At the DFT-HSE06 level, Fe<sub>12</sub>Co<sub>3</sub>Ni (Pm-3m, #221) shows a calculated band gap of 0.00 eV. At the DFT-HSE06 level, TlInSiF6 (Cmme) shows a calculated least direct gap of 3.30 eV. According to r²SCAN shifted to the HSE06 gap, LaP<sub>2</sub> (P2<sub>1</sub>/c, #14) has a calculated onset above band gap of 1.16 eV, an onset of direct absorption at 10 per μm of 1.64 eV, a direct absorption at 589 nm of 26 per μm and an efficiency of an ideal solar cell 0.5 μm thick by direct absorption of 1.2 %. At the optB86b-vdW level, CuAl<sub>2</sub>O<sub>4</sub> spinel shows a spin moment of Cu of 0.62 μB. According to DFT-HSE06, KO3 (I4/mcm) has a calculated band gap of 3.36 eV. According to DFT-r2SCAN, Mg<sub>2</sub>RuH<sub>6</sub> (Fm-3m, #225) (-2% axial strain in the [111] direction) (remark: doubtful) has a hole mass (harmonic mean over directions) of 7.312 m_e. According to DFT-r2SCAN, BaY(BO<sub>3</sub>)<sub>2</sub> (C2/c, #15) has a net magnetic moment of 0.10 μB/atom. According to DFT-r2SCAN, the (10-10) surface of SrIr2P2 (P3221) (ending in P over Sr, from the bulk band edges) has a surface electron affinity of 2.95 eV. According to DFT-HSE06, B<sub>i</sub> migration in zinc-blende ZnS (q = -1) has a migration barrier (in all three dimensions) of 0.68 eV. According to DFT-r2SCAN, CdSnO<sub>3</sub> (P2<sub>1</sub>/m, #11) (-1.5% axial strain in the [010] direction) has a lowest optical phonon at the zone centre (negative if imaginary) of 54.84 cm⁻¹, a mean electronic relative permittivity of 3.979 and a long-wavelength refractive index (mean over directions) of 1.995. According to r²SCAN with HSE06 band edges, V<sub>Br</sub> in LiSr<sub>2</sub>(CN<sub>2</sub>)Br<sub>3</sub> (Fd-3m, #227) has a zero phonon line (hole capture at charge 0) of 4.01 eV, a relaxation energy (hole capture at charge 0) of 0.97 eV, a mean phonon energy (hole capture at charge 0) of 31 meV, a lower bound on the Huang Rhys factor (hole capture at charge 0) of 31.4, a classical barrier to nonradiative capture (hole capture at charge 0) of 2.38 eV and an emission peak if radiative (hole capture at charge 0) of 3.04 eV. According to r²SCAN-L, cristobalite-type GeO<sub>2</sub> (P4<sub>1</sub>2<sub>1</sub>2, #92) has a volume of 14.3 Å³/atom. In experiments on GeO2 (P42/mnm), the volume is 9.26 Å³/atom (diffraction). At the r²SCAN with HSE06's shift level, Al-Si-Sr-O glass (cation ratio Al:Si:Sr = 42:33:25) (remark: a learned potential made the glass) shows a calculated Tauc gap of 6.060 eV and a refractive index at 633 nm of 1.606. According to DFT-r2SCAN, NaZnSb (P4/nmm, #129) has a reflectance (450 nm) of 49 %, a reflectance (550 nm) of 44 %, a reflectance (633 nm) of 40 % and a reflectance (650 nm) of 39 %. At the DFT-HSE06 level, Ca<sub>3</sub>GeS<sub>4</sub> (Pmm2, #25) shows a calculated band gap of 1.63 eV. At the DFT-r2SCAN level, TiV5Mo4 (P4/mmm) shows a nearest neighbours (V–Mo) of 2.61 Å and a nearest neighbours (Ti–V) of 2.74 Å.